Calculated properties

Task: estimate the r2SCAN+rVV10 with HSE06 band edges result for a Nb(110)/AlGaAs2(100) [zincblende (110)] stack (remark: this method failed a lab check: a barrier's change between two metals on one substrate).
Answer: n-type Schottky barrier 0.610 eV and p-type Schottky barrier 1.14 eV

Task: estimate the DFT (r2SCAN) result for Ga2Pd2ScBa (P-3m1).
Answer: barium 5d density of states at the Fermi energy per eV per barium atom 0.50, scandium 3d density of states at the Fermi energy per eV per scandium atom 0.94, palladium 4d density of states at the Fermi energy per eV per palladium atom 0.23, gallium 4s density of states at the Fermi energy per eV per gallium atom 0.031 and gallium 4p density of states at the Fermi energy per eV per gallium atom 0.97

Task: estimate the DFT (r2SCAN) result for Pt2Ti5C3 (R-3m).
Answer: interband contribution to ε2 at 3 eV 16 and interband contribution to ε2 at 5 eV 11

Q: What does DFT (r2SCAN) give for Sn2Ag2MgSr (P-3m1)?
A: The absorption cross section per unit volume of a small sphere in water from 400 to 700 nm is 15 μm²/μm³ and the absorption cross section per unit volume of a small sphere in water from 700 to 1350 nm is 11 μm²/μm³.

Task: estimate the r2SCAN+rVV10 result for UO2(SeO3) (P21/m) (remark: has imaginary modes; without LO-TO splitting).
Answer: highest phonon wavenumber at q = 0 (without LO–TO splitting) 949 cm^-1

Task: estimate the r2SCAN+rVV10 result for Cd4Te3S (Pmn2_1).
Answer: theoretical direct band gap 1.22 eV and theoretical band gap in the presence of spin-orbit coupling 1.03 eV

Task: estimate the DFT (r2SCAN) result for GdAu2In (Fm-3m).
Answer: real part of the relative permittivity at 633 nm -10 and optical dielectric constant (imaginary part, 633 nm) 12

Task: estimate the DFT (r2SCAN) result for In5AgRh4 (P4/mmm).
Answer: g(EF) 0.36 per eV per atom

Experimentally, unstrained NiWO4 (P2/c) has a volume of 10.65 Å³/atom (diffraction).
Task: estimate the hybrid DFT (HSE06) result for wolframite nickel tungstate (+3% [010] uniaxial strain).
Answer: mean atomic volume 10.9 Å³/atom

Q: What does a dielectric-dependent hybrid with spin–orbit coupling give for β-AlGaO3/β-(AlxGa1−x)2O3 (x = 0.25), (−201) orientation, at the in-plane lattice constant of β-AlGaO3 (remark: this method failed a lab check: barrier for holes)?
A: The VBO (first layer − the second layer) is -0.167 eV.

Q: What does DFT (r2SCAN) give for Y4CNS2 (P2/m)?
A: The mean atomic volume is 18.3 Å³/atom.

Task: estimate the DFT (r2SCAN) result for PtCr3 (Pm-3n).
Answer: interband contribution to ε2 at 3 eV 21 and interband contribution to ε2 at 5 eV 11